Mg5ZnSe3Te3 in P3m1, +1.5% biaxial strain in the (11-20) plane | BLYP | calculated direct gap Eg,dir: 1.398 eV
(100) As1 Ga2 In3 Sb4 surface in Imm2, 4.4 Å film | PBEsol | calculated direct gap Eg,dir: 0.780 eV
C1 S14 in R3̄m, at 8 GPa | rVV10 | calculated direct gap Eg,dir: 1.987 eV
ordered ZnS₀.₂Te₀.₈ in I4̄m2 | r2SCAN50 | calculated direct gap Eg,dir: 4.479 eV
Ga2 Te5 in I4/m, +2.4% shear strain between [001] and [110] | LDA | calculated direct gap Eg,dir: 0.998 eV [measured: Ga2 Te5 (I4/m): smallest direct gap = 1.36 eV (film, optical absorption corrected for scattering)]
(100) Ge3 Se1 Sn2 Te4 surface in Imm2, 6.3 Å film | HSE06 | calculated direct gap Eg,dir: 0.311 eV
Cr1 Cu2 Se4 in P4̄2m | vdW-DF-cx (remark: doubtful: the gap is so narrow that the bands may be crossed or inverted) | calculated direct gap Eg,dir: 0.257 eV
anti-ReO3 Cu₃N | rev-vdW-DF2 | calculated direct gap Eg,dir: 0.962 eV [measured: Cu3N (Pm-3m): smallest direct gap = 1.77 eV (direct Tauc gap, N-rich film sputtered in N2+Ar at 3.5 Pa, surface oxidised, transmission)]